Q: What does r2SCAN+rVV10 give for C10H11AuIN3 (P-1)?
A: The density-of-states mass of conduction electrons is 4.8 mₑ, the conduction band effective density of states N_c at 300 K is 2.6e+20 per cm³, the energy difference between the first and second conduction bands is 0.32 eV, the valence-band hole effective mass is 0.84 mₑ, the hole density-of-states effective mass is 3.0 mₑ and the effective density of states in the valence band at 300 K is 1.3e+20 per cm³.

Task: estimate the r2SCAN+D4 result for AlGeTe3 (R-3).
Answer: static k value 14.1

Task: estimate the r2SCAN+U result for Ca2MnNbO6 (P21/c).
Answer: stiffness matrix element C44 105 GPa, stiffness matrix element C55 93.4 GPa, stiffness matrix element C66 -92.8 GPa, stiffness matrix element C15 -9.9 GPa, stiffness matrix element C25 4.4 GPa and stiffness matrix element C35 -9.8 GPa

Task: estimate the PBEsol result for hcp Cu (P63/mmc).
Answer: softest optical mode frequency at q = 0 (negative if unstable) 112.1 1/cm

Q: What does r2SCAN give for BaAu2Al2 (C2/c)?
A: The stiffness matrix element C46 is 0.7 GPa.

Q: What does r2SCAN+rVV10 give for CsCdRuCl6 (C2)?
A: The volume per atom is 31.1 A^3/atom.

Task: estimate the r2SCAN+U shifted to the HSE06 gap result for K2BaUF8 (I-4m2).
Answer: direct-transition absorption onset at α = 1 × 10⁴ cm⁻¹ 6.63 eV, calculated absorption onset relative to the band gap 3.17 eV, direct-transition absorption onset at α = 10 × 10⁴ cm⁻¹ 6.90 eV, direct absorption coefficient at 589 nm 0.00 per μm and ideal solar cell efficiency for a 0.5 μm thick absorber with direct absorption only 0.0 %

Q: What does PBEsol give for Ca3SeTe2 (P-3m1)?
A: The bulk modulus B_0 is 44 GPa.

Q: What does HSE06 give for the (101) surface plane of T-YTaO4 (I41/a) (terminated by O over Y, from the bulk band edges)?
A: The valence band maximum below the vacuum level is 6.46 eV.

Q: What does r2SCAN give for SrIrGe2Si (I4mm)?
A: The mean Bader basin volume V_Bader of Sr is 17.5 Å^3, the mean Bader basin volume V_Bader of Ir is 25.2 Å^3, the mean Bader basin volume V_Bader of Ge is 18.6 Å^3 and the mean Bader basin volume V_Bader of Si is 18.1 Å^3.

Q: What does r2SCAN+rVV10 with HSE06 band edges give for TeO2(110) on top of SrMg2As2(0001)?
A: The ΔE_v (TeO2 relative to SrMg2As2) is -2.05 eV and the ΔE_c (TeO2 relative to SrMg2As2) is 0.220 eV.

Task: estimate the r2SCAN+SOC result for LuCoC2 (Amm2).
Answer: calculated bandgap 0.00 eV
As measured, it has a band gap of 0 eV (a metal, no gap).

Q: What does r2SCAN+rVV10 give for Y2In2BN5 (R-3m)?
A: The calculated bandgap is 0.93 eV.

Task: estimate the PBEsol result for Rh3Pt (Pm-3m).
Answer: electron-phonon mass enhancement parameter λ 0.394 and electronic mean free path ℓ at 300 K 6.856 nm

Q: What does RPBE give for L10 NbIr?
A: The aggregate shear modulus is 103 GPa, the tensile modulus (isotropic) is 271 GPa, the Poisson's ratio of a randomly oriented polycrystal is 0.319, the C11 is 414 GPa, the C12 is 133 GPa and the C13 is 181 GPa.
Measurements on NbIr (P4/mmm) find a Young's modulus of 268 GPa (L1_0).

Task: estimate the r2SCAN result for Sc4GeCAs (I4mm).
Answer: unscreened Drude ħω_p 2.49 eV, lowest plasmon energy 16.23 eV, solar absorptance at zero transmittance 57 %, visible light transmittance of a 10 nm film 31 %, width of the energy range where the principal components of Re ε differ in sign 0.00 eV and mean ε2 over 800–2500 nm (interband only, no Drude term) 15

Q: What does r2SCAN give for K2PdF6 (P-3m1)?
A: The average on-site force constant of K is 33 N/m, the average on-site force constant of Pd is 803 N/m and the average on-site force constant of F is 138 N/m.

Task: estimate the r2SCAN+U+rVV10 result for CsAg2MnCl6 (P-1).
Answer: volume per atom 30.3 A^3/atom

Q: What does r2SCAN give for FrP3O8 (P-3)?
A: The mean Bader basin volume V_Bader of Fr is 41.5 Å^3, the mean Bader basin volume V_Bader of P is 2.7 Å^3 and the mean Bader basin volume V_Bader of O is 14.5 Å^3.

Q: What does r2SCAN with HSE06's shift give for non-crystalline Se-Ge-As-S (8 at.% Ge, 7 at.% As and 7 at.% S, balance Se) (remark: a learned potential made the glass)?
A: The n at 1550 nm is 2.607.

Q: What does r2SCAN give for Y2RhSb (P21/m)?
A: The mean Bader basin volume V_Bader of Y is 16.5 Å^3, the mean Bader basin volume V_Bader of Rh is 29.7 Å^3 and the mean Bader basin volume V_Bader of Sb is 35.5 Å^3.

Q: What does HSE06+SOC give for conduction electrons in KYO2 (R-3m)?
A: The S at carrier concentration 1e+18 cm⁻³ and T = 300 K is -548 μV K⁻¹, the S at carrier concentration 1e+19 cm⁻³ and T = 300 K is -351 μV K⁻¹, the S at carrier concentration 1e+20 cm⁻³ and T = 300 K is -166 μV K⁻¹ and the S at carrier concentration 1e+21 cm⁻³ and T = 300 K is -49 μV K⁻¹.

Task: estimate the r2SCAN result for the (100) surface plane of TlAsO2 (Pbcm).
Answer: surface energy σ 0.10 J m-2

Task: estimate the r2SCAN+U result for NaMoF6 (C2/m).
Answer: density-of-states mass of conduction electrons 14 mₑ, conduction band effective density of states N_c at 300 K 1.4e+21 per cm³, gap to the next-higher conduction band in the same spin channel 0.00 eV, energy separation to the opposite-spin conduction band minimum 0.54 eV, hole density-of-states effective mass 20 mₑ and effective density of states in the valence band at 300 K 2.3e+21 per cm³

Q: What does r2SCANh give for Zr3GeO8 (I-42m)?
A: The formation energy per atom is -3.30 eV per atom.

Task: estimate the r2SCAN result for Ca2TaWN5 (Cmc21).
Answer: r2SCAN gap without SOC 1.92 eV

Q: What does r2SCAN give for BaCl2F8 (I-4)?
A: The V_zz(Cl) is -77.1 ×10²¹ V/m², the quadrupole asymmetry parameter for chlorine is 0.03, the magnitude of the Cl quadrupole coupling constant is 152 MHz and the maximum chlorine nuclear quadrupole resonance (NQR) frequency is 76.2 MHz.

Task: estimate the r2SCAN shifted to the HSE06 gap result for CaHfO3 (R-3).
Answer: RI (long-wavelength limit) 1.90, electronic dielectric constant 3.59, n(589 nm) 1.92, long-wavelength refractive-index anisotropy 0.056, refractive-index anisotropy at 589 nm 0.060 and reciprocal dispersive power 48

Task: estimate the r2SCAN+rVV10 result for Fm-3m Al(110) on Fd-3m La2Zr2O7(110) (remark: this method failed a lab check: work of separation).
Answer: W_sep 1.02 J m-2

Q: What does LC-ωPBE give for hexagonal CdS (lattice parameters and atomic positions from r2SCAN+rVV10)?
A: The calculated bandgap is 7.07 eV.
Experimentally, it has a band gap of 2.42 eV (hexagonal).

Task: estimate the r2SCAN result for stannite-type Cu2CoSnS4.
Answer: abs(m_spin) on Co (SOC) 2.24 μB

Q: What does r2SCAN+rVV10 give for C6H6Li2O6 (C2/m)?
A: The Li phonon band center is 406 1/cm, the H phonon band center is 1657 1/cm, the C phonon band center is 893 1/cm and the O phonon band center is 462 1/cm.